Computed values

Within DFT (r2SCAN), non-crystalline Si-Zr-O-N (cation ratio Si:Zr = 83:17, N/(N+O) = 0.75) (remark: a learned potential made the glass) is found to have a low-frequency dielectric constant of 10.353.
Within DFT (r2SCAN), TiPd5Al (space group #123) is found to have a reflectance (λ = 450 nm) of 69 %, a reflectance (λ = 550 nm) of 66 %, a reflectance (λ = 633 nm) of 61 % and a reflectance (λ = 650 nm) of 61 %.
The 155Gd Mössbauer spectrum of GdZrAu2Ga2 (space group P-6m2) was studied in DFT (r2SCAN), where its δ(Gd) relative to the SmPd3 source equals 0.50 mm/s, its Mössbauer quadrupole coupling of gadolinium equals -4.81 mm/s, its electric field gradient (EFG) Vzz at gadolinium nuclei equals -10.9 ×10²¹ V/m² and its Gd quadrupolar asymmetry parameter ηQ equals 0.00.
RhTeS2 (space group #12) was studied in optB86b-vdW, where its DOS within ~0.4 eV of EF equals 0.328 states/eV per atom.
Within r2SCAN+rVV10, Y2MnFe (space group #160) is found to have a plasma frequency of 2.34 eV, a vF,rms of 2.53 ×10⁵ m/s, a bulk resistivity × electron mean free path of 24.9 ×10⁻¹⁶ Ω m², a minimum plasma energy ħω_p of 1.53 eV, a maximum plasma frequency of 2.66 eV and a resistivity–mean free path product along the best axis of 19.0 ×10⁻¹⁶ Ω m².
red copper oxide (Cu2O) (space group #141) was studied in DFT (r2SCAN), where its modulus of rigidity (G) equals 26.4 GPa, its Young's modulus (Y) equals 72.5 GPa, its Poisson's ratio equals 0.37, its crystallographic density Dx equals 6.83 g/cm^3, its bulk modulus B equals 59.9 GPa and its universal anisotropy index A^U equals 14. In the lab, Cu2O (Cu2O type, Pn-3m) shows a shear modulus of 10.35 GPa (Hill average from single-crystal elastic constants, ultrasonic pulse), a Poisson's ratio of 0.455 (Hill average from single-crystal elastic constants, ultrasonic pulse), a density of 6.1 g/cm³ (293 K, X-ray density) and a bulk modulus of 111.96 GPa (adiabatic, Hill average from single-crystal elastic constants, ultrasonic pulse). In the lab, Cu2O (cuprite, Pn-3m) shows a Young's modulus of 30.12 GPa (293 K).
Within LAK, NaNCO (space group #160) is found to have a V/N of 13.2 A^3/atom. In experiments on NaNCO (R3m), the volume is 13.93 Å³/atom (diffraction).
Cs2Hg2PdCl8 (space group C2/m) was studied in r2SCAN+rVV10, where its convex hull distance ΔE_hull equals 0.0 meV atom⁻¹, its E_coh equals 2.72 eV per atom, its crystallographic density Dx equals 4.69 g/cm^3 and its formation enthalpy with spin-orbit coupling equals -1.333 eV per atom.